r²SCAN+rVV10 run on TiSnO3 (space group I4/m) finished: formation energy from the elements = -2.56 eV/atom
r²SCAN+U run on MnZrV2O6 (space group P1) finished: energy above the convex hull = 82 meV/atom, theoretical density = 5.16 g/cc
r²SCAN+rVV10 run on chalcostibite CuSbS₂ finished: cell volume per atom = 20.5 Å3/atom; vs expt.: volume = 20.69 Å³/atom (diffraction)
r2SCAN run on Ti₈Sn₂Sb (space group C2/m) finished: tin electric field gradient (Vzz) = 4.72 ×10²¹ V/m², asymmetry parameter η of the Sn EFG tensor = 0.14, antimony electric field gradient (Vzz) = 6.71 ×10²¹ V/m², asymmetry parameter η of the Sb EFG tensor = 0.76, modulus of the antimony nuclear quadrupole coupling e²Qq/h = 88.1 MHz, max. NQR freq. (Sb) = 24.3 MHz
r2SCAN run on Ti3PdIn2 (space group P4/mmm) finished: antiferromagnetic transition temperature = 319 K, mean-field ordering temperature = 448 K, total magnon bandwidth W_mag = 426 meV
r2SCAN run on La₂Ni₃Zn₂ (space group C2/m) finished: C_abs/V of a small sphere in water (400–700 nm) = 17 μm²/μm³, C_abs/V of a small sphere in water (700–1350 nm) = 5.7 μm²/μm³
r2SCAN run on Ba2SrMgZn2Se6 (space group C2/m) finished: lowest q = 0 optical phonon frequency ν_opt (minus sign if imaginary) = 50.24 cm^-1, mean clamped-ion dielectric constant = 5.319, polarization-averaged long-wavelength refractive index = 2.306
r2SCAN run on Cd₂GeP₄ (1 0 1) (space group Pnma), top layer 2 Cd, then P finished: onset of empty surface states below the bulk CB edge = 0.41 eV, mean in-plane tensile surface stress = 0.6 N/m
r²SCAN with HSE06 band edges run on Ba₂ZrTiO₆ (space group Fm-3m), point defect K_Ba, at the chemical potential limit most favorable to the defect finished: defect formation energy at mid-gap = -0.07 eV
r²SCAN + spin-orbit coupling run on AgTaTeO₆ (space group P-31c), negative charge carriers (e⁻) (remark: The undoped crystal's own electrons and holes change the coefficient by 10 μV/K or more up to 10¹⁸ per cm³ at 900 K, and the second set's often at heavier doping and lower temperature too. Those values hang on the gap, and on giving electrons and holes the same relaxation time. r2SCAN usually makes a gap too narrow. HSE06 gives these bands a gap of 2.26 eV) finished: max. power factor/τ (T = 300 K) = 10 ×10¹⁰ W/(m K² s), max. power factor/τ (T = 600 K) = 20 ×10¹⁰ W/(m K² s), max. power factor/τ (T = 900 K) = 29 ×10¹⁰ W/(m K² s)
r²SCAN+rVV10 run on CuC10N2H6I4Cl2 (space group P-1) finished: energy above the convex hull = 318 meV/atom, cohesive energy per atom = 4.51 eV/atom, theoretical density = 3.04 g/cc, E_form (SOC) = 0.026 eV/atom
r2SCAN run on Cu₂SiSe₃ (space group Cmc2₁) finished: VB1–VB2 splitting = 0.01 eV
r2SCAN run on MgGaCrS₄ (space group Imma) finished: shear modulus μ = 35.8 GPa, Young's modulus = 94.2 GPa, transverse contraction ratio = 0.32, theoretical density = 3.39 g/cc, B = 84.9 GPa, AU = 1.2
r2SCAN run on Cu₂CdSiS₄ (space group Pmn2₁) finished: refractive index for polarisation parallel to the a-axis = 2.569, refractive index for polarisation parallel to the b-axis = 2.579, refractive index for light polarized along the c axis = 2.638
r²SCAN+U run on MgCr₂Sb₂(PO₄)₄ (space group P-1) finished: magnesium electric field gradient (Vzz) = -2.40 ×10²¹ V/m², asymmetry parameter η of the Mg EFG tensor = 0.37, modulus of the magnesium nuclear quadrupole coupling e²Qq/h = 11.5 MHz, max. NQR freq. (Mg) = 3.38 MHz, chromium electric field gradient (Vzz) = -2.86 ×10²¹ V/m², asymmetry parameter η of the Cr EFG tensor = 0.94
LDA run on TiSnS₄ (space group P2₁/c) (remark: without LO-TO splitting) finished: highest-frequency Γ mode without LO–TO splitting = 356 cm^-1
r2SCAN run on ScAuSi (space group P-6m2) finished: pressure shift rate of the highest-frequency vibrational mode = 4.8 cm-1/GPa, γi of the highest-frequency mode = 1.80, lowest mode Grüneisen constant from 50 cm-1 upwards = 1.48, K0 = 120 GPa
r2SCAN run on Chevrel-phase BaMo₆S₈ finished: cell volume per atom = 20.1 Å3/atom; vs expt.: volume = 19.54 Å³/atom (177 K, diffraction)
r²SCAN+rVV10 run on BaSnOTe (space group Pnma), at 300 K finished: median MFP of heat-carrying phonons = 12 nm, median phonon group velocity (heat-carrying modes) = 1.7 km/s, median relaxation time τ of the heat carriers = 6.4 ps
r2SCAN run on Y₂CoIrH₁₂ (space group R-3m) finished: cell volume per atom = 7.8 Å3/atom
r²SCAN with HSE06 band edges run on bixbyite In2O3 (space group Ia-3), K on In's site, site 8a at 0 0 0, in the growth that favours it most finished: formation energy (charge 0, Fermi level at VBM) = 5.09 eV, formation energy (charge -1, Fermi level at VBM) = 5.99 eV, formation energy (charge -2, Fermi level at VBM) = 7.44 eV
r2SCAN run on CaY₂Se₃ (space group P-3m1) finished: cell volume per atom = 24.6 Å3/atom
r2SCAN run on thenardite-type Cd₂SiO₄ finished: electronic dielectric constant = 3.67, ionic dielectric constant ε_ion = 7.11, index of refraction = 1.92, n_max − n_min = 0.072, electronic zero-frequency reflectivity R(0) = 0.099, electronic polarizability = 9.85 Å³ per formula unit; vs expt.: size of the birefringence = 0.014 (at 589 nm)
r2SCAN run on ScPd₂Pt₅ (space group I4/mmm) finished: shear modulus μ = 76.4 GPa, Young's modulus = 205 GPa, transverse contraction ratio = 0.34, theoretical density = 16.6 g/cc, B = 218 GPa, AU = 0.41